{"compound": "CrMoF6", "space_group": "R-3", "method": "DFT-PBE", "density [g/cm3]": 3.89, "energy above the convex hull of competing phases [meV per atom]": 1, "E_coh per atom [eV/atom]": 4.62}
{"compound": "IrSbS", "space_group": "Pmn2_1", "system": "(110) surface, t_film = 12.1 Å", "method": "DFT (LDA)", "calculated band-gap energy [eV]": 0.3}
{"compound": "GaBAs2", "space_group": "P-4m2", "system": "+2.4% equibiaxial strain in (001)", "method": "GW (G0W0 from PBE)", "calculated smallest direct gap [eV]": 1.161}
{"compound": "MgBe2As2", "space_group": "P-3m1", "method": "HSE06@PBE", "calculated smallest direct gap [eV]": 3.294}
{"compound": "UNi2H6", "space_group": "P6/mmm", "method": "DFT-r2SCAN", "density [g/cm3]": 8.58, "energy above the convex hull of competing phases [meV per atom]": -79, "E_coh per atom [eV/atom]": 3.50, "N(E_F) [per eV per atom]": 0.33}
{"compound": "BaNiO2", "space_group": "Pmmm", "method": "r2SCAN+U", "largest atomic magnetic moment [μ_B]": 1.58, "saturation magnetization [T]": 0.00, "ferromagnetic stabilization energy relative to the lowest competing magnetic order [meV per magnetic atom]": -129.9}
{"compound": "RaPbBr4", "space_group": "P4/mmm", "method": "r2SCAN, of the electrons alone", "birefringence δ": 0.055, "refractive index": 1.991}
{"compound": "BaCd2Sn2", "space_group": "I4/mmm", "method": "r2SCAN, for the best-conducting or the mean polarisation", "lowest plasmon energy ħω_p (highest-conductivity or averaged polarization) [eV]": 9.96}
{"compound": "NaHg3", "space_group": "Pm-3m", "method": "DFT-r2SCAN", "magnetization M [μB/atom]": 0.0}
{"compound": "TlPbBr3", "space_group": "Cmcm", "method": "DFT-HSE06", "calculated E_g^dir [eV]": 3.26}
{"compound": "B2 PdCu", "method": "DFT-PBEsol", "density [g/cm3]": 10.86, "⟨d_NN⟩ [Å]": 2.565, "a [Å]": 2.962, "avg. NN distance at the Cu site (8 neighbors) [Å]": 2.565, "measured": "a = 2.988 Å"}
{"compound": "Ti2CuAl", "space_group": "P4/mmm", "method": "DFT-PBE", "remark": "doubtful", "Fermi-surface average of v_F [10⁵ m/s]": 2.454}
{"compound": "Tl2MgCl2", "space_group": "R-3m", "method": "r2SCAN, for the best-conducting or the mean polarisation", "lowest plasmon energy ħω_p (highest-conductivity or averaged polarization) [eV]": 3.99}
{"compound": "B2 CoGa", "space_group": "Pm-3m", "method": "DFT-PBEsol", "atomic volume [Å³/atom]": 11, "measured": "volume = 11.98 Å³/atom (diffraction)"}
{"compound": "BaZrTe3", "space_group": "Cmcm", "method": "r2SCAN+rVV10", "energy above the convex hull of competing phases [meV per atom]": 27, "N(E_F) [per eV per atom]": 0.023}
{"compound": "yttrium nickel borocarbide", "space_group": "I4/mmm", "method": "DFT-PBEsol", "bulk resistivity at room temperature [uOhm cm]": 29, "measured": "resistivity = 36 μΩ cm (single crystal, 300 K)"}
{"compound": "Ba2NiUO6", "space_group": "Fm-3m", "method": "r2SCAN+U", "calculated E_g^dir [eV]": 1.65}
{"compound": "NaSnAs", "space_group": "P63mc", "method": "DFT-HSE06", "calculated band-gap energy [eV]": 0.7, "measured": "band gap = 0.65 eV (powder, diffuse reflectance)"}
{"compound": "hafnium germanate", "space_group": "I4_1md", "method": "PET-OMAD-S (machine-learned potential)", "transverse wave speed c_T in a polycrystalline solid [km s⁻¹]": 3.492, "Θ_D (elastic) [K]": 523.1}
{"compound": "MnFe4CoSi4", "space_group": "Cm", "method": "DFT-PBE", "heat of formation [eV/atom]": -0.4}
{"compound": "Mn2FeNi", "space_group": "P4/mmm", "method": "DFT-r2SCAN", "density [g/cm3]": 7.73, "energy above the convex hull of competing phases [meV per atom]": 83, "E_coh per atom [eV/atom]": 4.01, "N(E_F) [per eV per atom]": 0.45}
{"compound": "CdSn2Br6", "space_group": "R-3m", "method": "r2SCAN+rVV10", "heat of formation [eV/atom]": -0.9}
{"compound": "ErMgTl", "space_group": "P-62m", "method": "DFT-r2SCAN", "density [g/cm3]": 8.92, "N(E_F) [per eV per atom]": 0.11}
{"compound": "S3O4Cl4", "space_group": "P1", "method": "rev-vdW-DF2", "density [g/cm3]": 1.97}